DFT results

Task: estimate the r2SCAN+rVV10 result for NaAcOBr$_2$ (P4/nmm, no. 129).
Answer: EFG tensor eigenvalue V$_{zz}$ for O 0.41 ×10²¹ V/m², η of the EFG at O 0.00, magnitude of the O quadrupole coupling constant 0.255 MHz and highest O NQR frequency 0.076 MHz

Task: estimate the r2SCAN meta-GGA result for hafnium dioxide (C2/m, no. 12).
Answer: hole effective mass m$_h$* at 19° to the [101] axis 3.8 m₀, hole effective mass along [010] 8.6 m₀ and hole effective mass m$_h$* at 16° to the [10$\bar{1}$] axis 11 m₀

Task: estimate the r2SCAN meta-GGA result for La$_2$Mg$_4$NiAg (Amm2, no. 38).
Answer: formation energy from the elements -0.21 eV atom⁻¹

Q: What does r2SCAN+U give for Sr$_2$MnIrO$_6$ (I4/m, no. 87)?
A: The magnitude of the Mn quadrupole coupling constant is 11.3 MHz and the highest Mn NQR frequency is 3.40 MHz.

Q: What does GGA-PBEsol give for ordered MnSe$_{0.5}$Te$_{0.5}$ (Pmmn, no. 59) (remark: not the ground state)?
A: The cell volume per atom is 19.7 Å^3/atom.

Q: What does r2SCAN+U give for Ba$_2$NiTe$_3$O$_{12}$ (R$\bar{3}$m, no. 166)?
A: The magnitude of the Ni quadrupole coupling constant is 4.33 MHz, the highest Ni NQR frequency is 2.17 MHz, the EFG tensor eigenvalue V$_{zz}$ for Te is -28.4 ×10²¹ V/m² and the η of the EFG at Te is 0.07.

Q: What does HSE06 hybrid DFT give for Nb$_2$AlC (R3m, no. 160)?
A: The softest optical mode frequency at q = 0 (negative if unstable) is 179.3 cm-1.

Task: estimate the r2SCAN meta-GGA result for NaLa(CO$_3$)$_2$ (Pmc2$_1$, no. 26) (at 300 K).
Answer: cutoff frequency for 50% of the phonon heat transport 53 cm-1 and cutoff frequency for 90% of the phonon heat transport 162 cm-1

Q: What does r2SCAN meta-GGA give for Li2Sc2Se6U (No. 12)?
A: The formation energy from the elements is -1.74 eV atom⁻¹.

Task: estimate the r2SCAN meta-GGA result for ZnMnAl$_4$Se$_8$ (C2, no. 5).
Answer: cell volume per atom 24.6 Å^3/atom

Task: estimate the derived from the RPA on the volume (on r2SCAN's orbitals) result for rock salt thorium(IV) carbide (Fm$\bar{3}$m, no. 225).
Answer: RPA partial density of Th 9.97 g/cm^3

Q: What does r2SCAN+rVV10 shifted to the HSE06 gap give for RbHoSnBr$_6$ (P312, no. 149)?
A: The n(0) is 1.90, the high-frequency dielectric constant is 3.62, the n at 589 nm is 1.97, the optical anisotropy Δn in the long-wavelength limit is 0.058, the Δn(589 nm) is 0.074 and the ν$_d$ is 17.

Task: estimate the r2SCAN+U result for BaSrFeO$_4$ (Cmcm, no. 63).
Answer: bulk resistivity times mean free path along the axis where the product is largest 530 ×10⁻¹⁶ Ω m² and spin polarization of the current 100 %

Q: What does r2SCAN+rVV10 give for Y$_7$RuBr$_{12}$ (R$\bar{3}$, no. 148)?
A: The magnetic moment per atom is 0.05 Bohr magnetons per atom.

Q: What does GGA-PBEsol give for Na3O4F (I4/mmm)?
A: The elastic constant C$_{33}$ is 67.21 GPa, the elastic constant C$_{44}$ is 8.89 GPa, the Poisson's ratio (Voigt–Reuss–Hill average) is 0.322, the aggregate compressional wave velocity V$_P$ is 4.887 km/s, the shear sound speed (polycrystalline) is 2.506 km/s and the θ$_D$ from elastic constants is 364.6 K.

Task: estimate the DFT-LDA result for VO2 (P21/c).
Answer: magnetic moment per atom 0.33 Bohr magnetons per atom

Q: What does r2SCAN meta-GGA give for PtRhO$_4$ (Cmmm, no. 65)?
A: The calculated density is 9.42 g/cm^3.

Task: estimate the r2SCAN with spin–orbit coupling result for Mn$_2$CrGe (F$\bar{4}$3m, no. 216).
Answer: Cr orbital moment for magnetization along the a axis -0.017 μ_B

Task: estimate the mBJ result for PtSnSe (Pca21).
Answer: m$_e$* 0.17 m₀

Task: estimate the r2SCAN meta-GGA result for BaZnGa$_3$ (I4mm, no. 107).
Answer: EFG tensor eigenvalue V$_{zz}$ for Ba 4.12 ×10²¹ V/m², η of the EFG at Ba 0.00, magnitude of the Ba quadrupole coupling constant 23.5 MHz, highest Ba NQR frequency 11.8 MHz, EFG tensor eigenvalue V$_{zz}$ for Zn -0.56 ×10²¹ V/m² and η of the EFG at Zn 0.00

Q: What does HSE06 hybrid DFT give for Ag2CO3 (P31c)?
A: The formation energy from the elements is -0.78 eV atom⁻¹.
Experiment gives Ag2CO3 (P21/m) a formation enthalpy of -505.8 kJ/mol (powder, 298 K, standard thermochemical value).

Q: What does GGA-PBEsol give for Mn3Ag5 (P2/m)?
A: The calculated density is 9.284 g/cm^3, the average nearest-neighbor distance is 2.766 angstrom, the a is 5.685 angstrom, the cell parameter along the b axis is 3.882 angstrom, the c-axis lattice parameter is 5.708 angstrom and the cell angle beta (conventional cell) is 90.16 °.

Q: What does r2SCAN meta-GGA give for YMg2Ag2Sn2 (R-3m)?
A: The cell volume per atom is 22.0 Å^3/atom.

Q: What does r2SCAN meta-GGA give for ordered Sn$_{0.25}$Ge$_{0.75}$ (P$\bar{4}$m2, no. 115) (+3.38% shear strain between [110] and [001])?
A: The average nearest-neighbor distance is 2.517 angstrom, the shortest Sn–neighbor distance in the first coordination shell is 2.608 angstrom and the maximum distance from Sn to its first-shell neighbors is 2.633 angstrom.